monoclinic Cu3Se2Cl2 [P2/m]
functional: DFT-r2SCAN
volume: 20.0 Å³/atom

Ni2TiSi [P63/mmc]
functional: DFT-r2SCAN
volume: 12.3 Å³/atom

Sr2Pd3In [R-3m]
functional: rVV10
volume: 22.9 Å³/atom

GeSe2 [P-3m1]
functional: HSE06+D3
volume: 21.5 Å³/atom

tetragonal strontium titanium platinum oxide (Sr2TiPtO6) [I4/m]
functional: MACE-MPA-0 (machine-learned potential)
volume: 12.6 Å³/atom

rhombohedral rubidium cerium sulfide (RbCeS2) [R-3m]
functional: DFT-PBEsol
volume: 28.4 Å³/atom
experiment: volume 29.77 Å³/atom (293 K, diffraction)

tetragonal hafnium niobium telluride (Hf2NbTe2) [I4/mmm]
functional: vdW-DF3-opt2
volume: 23.6 Å³/atom

ScNiIr2 [P4/mmm]
functional: DFT-r2SCAN
volume: 14.2 Å³/atom

NiPtPb3 [Pnma]
functional: DFT-r2SCAN
volume: 22.8 Å³/atom

beta-Si3N4
functional: PET-OMAD-S (machine-learned potential)
volume: 10.5 Å³/atom
experiment: volume 10.39 Å³/atom (200 K, diffraction)

orthorhombic calcium cadmium phosphide (Ca2CdP2) [Cmc21]
functional: DFT-r2SCAN
volume: 23.8 Å³/atom
experiment: volume 23.95 Å³/atom (296 K, diffraction)

tetragonal Ca-In-Sn compound Ca5InSn4 [P4/mmm]
functional: DFT-r2SCAN
volume: 27.7 Å³/atom

LaBiAl2O6 [R3], +1% biaxial strain in the (0001) plane
functional: DFT (LDA)
volume: 10.8 Å³/atom

Sc2Tc3Ni [P63/mmc]
functional: DFT-r2SCAN
volume: 16.0 Å³/atom

orthorhombic europium palladium arsenide (Eu3Pd4As4) [Pmmm]
functional: DFT-r2SCAN
volume: 20.8 Å³/atom

triclinic Hg4SiO4 [P-1]
functional: r²SCAN+rVV10
volume: 17.2 Å³/atom